HSEsol run on AlB2-type MnB2 (P6/mmm) finished: Mn spin magnetic moment ms = 3.40 μ_B [measured: ordered moment = 2.6 μB (powder, for Mn, neutron diffraction)]